DFT results

Calculations on silver gallium aluminum selenide (Ag2GaAlSe4) (I-42m) with MACE-MPA-0 (machine-learned potential) yield a volume of 26 Å³/atom. Calculations on erbium tungsten nitride (Er4WN4) (P4/nmm) with r²SCAN yield a volume of 14 Å³/atom. Calculations on TiB (Pnma) with r²SCAN yield a volume of 11 Å³/atom. As measured, TiB (Pnma) has a volume of 10.67 Å³/atom (diffraction). Calculations on gallium telluride (Ga2Te5) (I4/m) with HSE06 yield a volume of 32 Å³/atom. With HISS, we obtain for BaTiMnAs2O (Pmmm) (remark: doubtful) a volume of 20 Å³/atom. Calculations on YTlGeTe3 (P2_1/m) with r2SCAN+rVV10 yield a volume of 34 Å³/atom. Calculations on thallium lead magnesium bromide (Tl2PbMgBr6) (P2_1/c) with r2SCAN+rVV10 yield a volume of 32 Å³/atom. With PET-OMat-S (machine-learned potential), we obtain for intermetallic RuNi3Al4 (Im-3m) a volume of 12 Å³/atom. With r²SCAN, we obtain for YScInAl (F-43m) a volume of 23 Å³/atom. Calculations on Ca2Ir2Al (C2/c) with r²SCAN yield a volume of 21 Å³/atom. Calculations on Rb3AsCl7 (P4/mbm) with r2SCAN+rVV10 yield a volume of 29 Å³/atom. With PET-MAD-S 1.6 (machine-learned potential), we obtain for TlInF6 (R-3) a volume of 15 Å³/atom. Calculations on intermetallic Hf2CuCo3 (P6_3/mmc) with PET-OMat-S (machine-learned potential) yield a volume of 14 Å³/atom. Calculations on L12 Ir3Ti (Pm-3m) (pressure: 5 GPa) with r²SCAN yield a volume of 14 Å³/atom. As measured, Ir3Ti (Pm-3m) at ambient pressure has a volume of 14.36 Å³/atom (diffraction). With HSE06, we obtain for RhCo3Al4 (P4/mmm) a volume of 12 Å³/atom. With PBEsol, we obtain for BeSnSi2As4 (I-4) a volume of 22 Å³/atom.